| Compound | Space group | System | Method | V/N [Å^3/atom] | experiment |
|---|---|---|---|---|---|
| half-Heusler ScAuSn | - | - | DFT (PBEsol) | 22.0 | volume 22.04 Å³/atom (diffraction) |
| AlBPSb | #156 | - | LAK | 20.0 | - |
| Gd2Ta3N5 | #194 | - | DFT (r2SCAN) | 11.9 | - |
| CaGa2 | #74 | - | DFT (r2SCAN) | 20.9 | - |
| Pd2B | #58 | - | r2SCAN+rVV10 | 12.6 | volume 12.47 Å³/atom (diffraction) |
| YSbF8 | #15 | - | DFT (PBE) | 18.4 | - |
| BaSrZr2O6 | #123 | +2% biaxial strain in the (001) plane | DFT (PBEsol) | 14.8 | - |
| Eu2SbAs | #166 | - | DFT (r2SCAN) | 30.5 | - |
| SrMnCoP2 | #129 | - | DFT (r2SCAN) | 18.0 | - |
| full-Heusler LiIrGa2 | - | at 12 GPa | DFT-LDA | 12.3 | LiIrGa2 (Fm-3m) at ambient pressure: volume 13.53 Å³/atom (diffraction) |
| BaMn3O4 | #40 | - | r2SCAN+U | 15.5 | - |
| Ba2Rh3PdH | #160 | - | DFT (r2SCAN) | 18.4 | - |
| Pt | Fm-3m | at 10 GPa | PET-OMAD-S (machine-learned potential) | 14.5 | Pt (Fm-3m) at ambient pressure: volume 15.08 Å³/atom (diffraction) |
| rock-salt ZrN | Fm-3m | - | vdW-DF | 12.5 | volume 11.99 Å³/atom (diffraction) |
| NiAs-type lanthanum monoiodide | - | - | r2SCAN+rVV10 | 32.8 | volume 32.46 Å³/atom (diffraction) |
| MgGeN2 | P3m1 | - | WC | 12.0 | - |
| Hg3TeI4 | #1 | - | DFT (r2SCAN) | 41.2 | - |
| RuSb2Te | #2 | - | r2SCAN+rVV10 | 25.1 | - |
| Ni15O16 | #65 | - | r2SCAN+U | 9.3 | - |
| LaAcBr4F2 | P-6m2 | - | r2SCAN+rVV10 | 27.8 | - |
| YRhH3 | #63 | - | DFT (PBEsol) | 9.8 | - |
| ZnGa2P4 | #5 | - | DFT (r2SCAN) | 19.7 | - |
| BaAl4 | #139 | - | DFT (PBE) | 23.7 | - |
| PbReO3 | #221 | - | DFT (r2SCAN) | 12.8 | - |
| TlGe2Te3 | #12 | - | HSEsol | 32.4 | - |
| SrRh3Pt2 | #191 | - | DFT (r2SCAN) | 17.9 | - |
| AgHgOBr | #14 | - | r2SCAN+rVV10 | 20.9 | - |
| cubic magnesium stannide | - | - | revPBE | 27.0 | volume 25.73 Å³/atom (diffraction) |
| cubic lithium antimonide | - | at 3 GPa | DFT (r2SCAN) | 16.1 | Li3Sb (Fm-3m) at ambient pressure: volume 17.75 Å³/atom (diffraction) |
| PrCd3As3 | #194 | - | DFT (r2SCAN) | 26.2 | - |
| Li3CuO2 | Ibam | - | DFT (r2SCAN) | 9.2 | - |
| BeV2O6 | #122 | - | r2SCAN+rVV10 | 16.1 | - |